Simulation summary

According to r²SCAN+U, NaSr2CrF8 [P21/c] has an effective mass of electrons of 37.00 m_0.

According to r²SCAN, FeSn2 [Fddd] has a magnitude of the Fe spin magnetic moment with spin-orbit coupling of 2.67 μB and a total spin magnetic moment with spin-orbit coupling of 2.35 μB per formula unit.

According to r²SCAN, CaMg2Sn2 [I4/mmm] has a real dielectric function ε_1(633 nm) of 9.2 and a dielectric loss factor ε″ at 633 nm wavelength of 25.

At the HSE06+SOC level, n-type conduction in Li3Zn2Sn4 [P63/mmc] shows a thermopower at 900 K for a doping level of 1e+18 cm⁻³ of 22 μV/K, a thermopower at 900 K for a doping level of 1e+19 cm⁻³ of 22 μV/K, a thermopower at 900 K for a doping level of 1e+20 cm⁻³ of 21 μV/K and a thermopower at 900 K for a doping level of 1e+21 cm⁻³ of 20 μV/K.

At the HSE level, Ni3RhSe6 [R3] shows a calculated band gap of 0.0 eV.

At the r²SCAN+rVV10 with dielectric-dependent hybrid r²SCAN band edges level, F-43m AlSb(110) on I-42d CuInTe2(110) shows an E_v(film) - E_v(substrate) of -0.18 eV.

At the r²SCAN level, YIr3B2 [P6/mmm] shows a mean linear thermal expansivity at 100 K of 5.5 ppm/K, a mean linear thermal expansivity at 200 K of 7.7 ppm/K, a mean linear thermal expansivity at room temperature of 8.8 ppm/K, a mean linear thermal expansivity at 400 K of 9.3 ppm/K, a mean linear thermal expansivity at 500 K of 9.5 ppm/K and a mean linear thermal expansivity at 700 K of 9.8 ppm/K.

According to r²SCAN, Ti3Ni4Bi2Sb2 [I-42m] has a stiffness coefficient c11 of 200 GPa, a stiffness coefficient c12 of 79.3 GPa, a stiffness coefficient c13 of 75.4 GPa, a stiffness coefficient c33 of 191 GPa, a stiffness coefficient c44 of 61.0 GPa and a stiffness coefficient c66 of 66.5 GPa.

At the r²SCAN level, La3Mg2 [I4/mmm] (remark: metallic, and in good metals electrons carry most of the heat) shows a Pugh's ratio B/G of 1.48, a v_l of 3.51 km s⁻¹, a S-wave velocity V_S of 2.09 km s⁻¹, a Debye-averaged speed of sound of 2.32 km s⁻¹, a θ_D of 215 K and a κ_min of 0.42 W m-1 K-1.

At the r²SCAN+rVV10 level, Na(H3PO4)(HSO4) [P21] shows a phonon cut-off frequency ν_max of 3177 cm⁻¹, a highest zone-center longitudinal optical phonon frequency of 3177 cm⁻¹, an average phonon frequency ⟨ω⟩ of 790 cm⁻¹, a Debye characteristic temperature from the first moment of the phonon spectrum of 1516 K, a width of the largest phonon bandgap of 1435 cm⁻¹ and a phonon zero-point energy E_ZP of 146.9 meV atom⁻¹.

According to r²SCAN, MgRh3In2 [P4/mmm] has a shear modulus G of 79.0 GPa, a modulus of elasticity of 203 GPa, a Poisson's ratio of 0.28, a density of 9.80 g/cm^3, a bulk modulus (K) of 155 GPa and a universal anisotropy index A^U of 0.17.

At the r²SCAN+rVV10 level, FrAlTe2 [C2/c] shows an energy separation between the two highest valence bands of 0.28 eV.

According to LDA, GaAl2N3 [I-4m2] (-3% biaxial strain in the (001) plane, other dimensions held) has an energy relative to the unstrained structure of 29.10 meV atom⁻¹ and a direction-averaged in-plane stress σ_ip (positive for tension) of -15.74 GPa.

According to r²SCAN, PrMgPt [P-62m] has a √⟨u²⟩ per Cartesian component for Pr at 298 K of 0.097 Å, a √⟨u²⟩ per Cartesian component for Mg at 298 K of 0.105 Å and a √⟨u²⟩ per Cartesian component for Pt at 298 K of 0.101 Å.

According to HSE, NbAgCu4 [F-43m] has a K_0 of 149 GPa.

According to r²SCAN, a (112)-oriented surface of ZrCuSn2 [P4/nmm] has a specific surface energy of 1.1 J/m^2.

At the r²SCAN level, BaAgC2 [P4/mmm] shows an average volume per atom of 19 Å^3/atom.

At the r²SCAN+U+rVV10 level, Tl3Co2F7 [C2] shows an energy above the convex hull of 1 meV atom⁻¹, a density of 7.84 g/cm^3 and a ΔH_f (incl. SOC) of -2.098 eV per atom.

According to r²SCAN+rVV10, Hf4AgHg [P4/mmm] has a calculated band gap of 0.0 eV.

According to LDA, Cu2GeS2Se [Imm2] (-0.5% biaxial strain in the (001) plane) has an average volume per atom of 19 Å^3/atom.

According to HISS, AgAuGa2Se4 [I-4] has a calculated direct gap E_g,dir of 1.286 eV and a harmonic average of the effective mass of holes over crystal directions of 0.281 m_0.

At the r²SCAN level, MnFeAl [P4/nmm] shows a K_0 of 107 GPa.

According to r²SCAN, ScNi2Ga [P63/mmc] has a shear modulus G of 50 GPa and a modulus of elasticity of 133 GPa.

According to r²SCAN, Ba8Zn2Ga [C2/m] (remark: metallic, and in good metals electrons carry most of the heat) has a Pugh's ratio B/G of 1.77, a v_l of 2.08 km s⁻¹, a S-wave velocity V_S of 1.18 km s⁻¹, a Debye-averaged speed of sound of 1.31 km s⁻¹, a θ_D of 110 K and a κ_min of 0.20 W m-1 K-1.

At the r²SCAN level, La2Au4Al3Si [P-4m2] shows a PDOS(E_F) of lanthanum 5d orbitals per eV per atom of La of 1.02, a PDOS(E_F) of lanthanum 4f orbitals per eV per atom of La of 0.10, a PDOS(E_F) of gold 5d orbitals per eV per atom of Au of 0.12, a PDOS(E_F) of aluminum 3p orbitals per eV per atom of Al of 0.46 and a PDOS(E_F) of silicon 3p orbitals per eV per atom of Si of 0.26.

According to r²SCAN+U, Mg2Ni3O8 [P63mc] has an ab-plane effective electron mass of 1.6 m_0 and an electron effective mass along c of 2.2 m_0.

At the r²SCAN level, Mn2VSn [Fm-3m] shows an interband imaginary permittivity ε″ at 3 eV of 18 and an interband imaginary permittivity ε″ at 5 eV of 8.5.

At the LDA level, a (100)-oriented surface of SrMgGe [Pnma] (15.5 Å film) (remark: doubtful: it includes the strain energy of another functional's geometry) shows a specific surface energy of 1.1 J/m^2.

At the rVV10 level, BiSBr [P21/m] (+1.6% biaxial strain in the (100) plane) (remark: without LO-TO splitting) shows a top zone-centre optical mode of 245 cm⁻¹. As measured, BiSBr (Pnma) has a highest zone-centre phonon of 287 cm⁻¹ (at room temperature, by Raman spectroscopy, on crystals).

According to HSE, P replacing O (5-fold site) in Cd2SnO4 [Pbam] (1 in 16) has a calculated widest gap in the density of states around E_F of 0.402 eV and a calculated electronic gap between occupied and empty levels of 0.000 eV.

According to r²SCAN+rVV10 with HSE06 band edges, Fm-3m Au(100) on Fm-3m BaS(100) (remark: this method failed a lab check: a barrier's change between two metals on one substrate) has an n-type SBH of 1.03 eV and a p-type SBH of 2.03 eV.

At the r²SCAN with HSE06 band edges level, N on O's site in Sr5Ga6O14 [P21/c] (site 4e at 0.34 0.24 0.64) shows a FWHM at room temperature of the luminescence from hole capture by a centre of charge -1 of 0.62 eV.